First-principles data

[r2SCAN meta-GGA] Ba1 O6 Pb2 Te1 (#14): energy of formation = -1.66 eV/atom
[r2SCAN meta-GGA] Be1 Cr1 Lu1 O4 (#62): energy of formation = -3.01 eV/atom
[r2SCAN meta-GGA] Ca1 F8 Li2 Ru1 (#65): energy of formation = -2.92 eV/atom
[r2SCAN meta-GGA] Cu3 Ge2 Y1 (#129): energy of formation = -0.45 eV/atom
[PET-OMAD-S (machine-learned potential)] GeSn3TeSe3 (Imma), Imma order with 42% unlike pairs: energy of formation = -0.33 eV/atom
[r2SCAN meta-GGA] Ga1 In1 Se6 Zn3 (#146): energy of formation = -0.77 eV/atom
[r²SCAN+rVV10] Bi2Ge0.25Mn0.75Te4 (#166), statistically disordered mixed crystal: energy of formation = -0.31 eV/atom
[r²SCAN+rVV10] caesium hydride (#221): energy of formation = -0.30 eV/atom; vs experiment: CsH (Fm-3m): formation enthalpy = -11.92 kcal/mol (298 K, reaction calorimetry with HCl)
[r2SCAN meta-GGA] Ag2 Mg5 Y1 (#71): energy of formation = -0.15 eV/atom
[DFT-LDA] Pd1 Pt1 S1 Te3 (#156) (remark: doubtful: it includes the strain energy of another functional's geometry): energy of formation = -0.32 eV/atom
[r2SCAN meta-GGA] SrCuAl3 (I4mm): energy of formation = -0.30 eV/atom
[r2SCAN meta-GGA] La2CrAl3 (R-3m): energy of formation = -0.40 eV/atom
[r2SCAN meta-GGA] Hf3 O1 Zr6 (#36): energy of formation = -0.60 eV/atom
[r²SCAN+rVV10] PbFCl-type CaHCl (P4/nmm): energy of formation = -1.81 eV/atom; vs experiment: formation enthalpy = -504.2 kJ/mol (at 298 K)
[r2SCAN meta-GGA] Ir1 La2 O6 Pd1 (#61): energy of formation = -2.21 eV/atom
[r²SCAN+U] Mg2 Mn1 Nb2 O8 (#15): energy of formation = -2.93 eV/atom
[r2SCAN meta-GGA] Ta3NbN4 (Pmm2): energy of formation = -1.34 eV/atom
[r2SCAN meta-GGA] Cr3TaS8 (R-3m): energy of formation = -0.89 eV/atom
[r2SCAN meta-GGA] Al1 Ga4 P1 Sb4 (#160): energy of formation = -0.25 eV/atom
[SevenNet-l3i5 (machine-learned potential)] Co2 Nb1 Rh1 (#123): energy of formation = -0.24 eV/atom
[r2SCAN meta-GGA] Ba7 In4 (#187): energy of formation = -0.42 eV/atom
[RPA@r²SCAN] Cr1 Mo1 N4 V2 (#187): energy of formation = -0.77 eV/atom
[r²SCAN+U+rVV10] Cl6 Cu1 Pu1 (#12): energy of formation = -1.52 eV/atom
[r2SCAN meta-GGA] Ir5Pd (Cmmm): energy of formation = 0.09 eV/atom
[rVV10] W2TiMoS8 (Pmm2): energy of formation = -0.99 eV/atom
[r2SCAN meta-GGA] In1 Ir1 La1 (#12): energy of formation = -0.76 eV/atom
[r2SCAN meta-GGA] CoPt4 (R-3m): energy of formation = -0.06 eV/atom
[r2SCAN meta-GGA] M-niobia: energy of formation = -2.87 eV/atom; vs experiment: Nb2O5 (phase not stated): formation enthalpy = -1900 kJ/mol (298 K)
[DFT (PBEsol)] As2 Ga2 In2 P1 Sb1 (#6): energy of formation = -0.19 eV/atom
[PBEsol+D3(BJ)] CuAgAl2S2Te2 (P1), P1 order with 58% unlike pairs (remark: doubtful: it includes the strain energy of another functional's geometry): energy of formation = -0.45 eV/atom
[r²SCAN+D4] B1 lithium hydride: energy of formation = -0.50 eV/atom; vs experiment: formation enthalpy = -21.6 kcal/mol (298 K, calorimetry)
[r²SCAN+D3(BJ)-ATM] Ag1 Nb2 (#140): energy of formation = 0.48 eV/atom